Calculated properties

zinc telluride, at 3 GPa / DFT (PBEsol) / theoretical energy gap: 1.49 eV [experiment: ZnTe (cubic, F-43m) at ambient pressure: band gap 2.2 eV (298 K)]
lanthanum aluminum germanide (I4_1md), ε_biax = +3.6% in the (001) plane / DFT (r2SCAN) / theoretical energy gap: 0.00 eV [experiment: unstrained LaAlGe (I41md): band gap 0 eV (a metal, no gap)]
MgBaSbH (P3m1) / DFT (r2SCAN) / theoretical energy gap: 2.06 eV
CuCo2InTe4 (I-42m) / hybrid DFT (HSE06) / theoretical energy gap: 1.98 eV
calcium zinc nitride Ca2ZnN2 (I4/mmm) / HSE06@PBE / theoretical energy gap: 1.82 eV [experiment: band gap 1.6 eV (crystalline Ca2ZnN2, powder)]
Ag2Te3 (C2) / DD-r²SCANH with spin-orbit coupling / theoretical energy gap: 0.69 eV
BaGe2 (P4332) / DFT (r2SCAN) / theoretical energy gap: 0.35 eV [experiment: BaGe2 (orthorhombic, Pnma): band gap 1.0 eV]
BN (Fmm2), +4.5% biaxial strain in the (010) plane, other dimensions held / GW (G₀W₀@PBE) / theoretical energy gap: 4.56 eV [experiment: unstrained BN (phase not stated): band gap 6.4 eV (300 K, indirect)]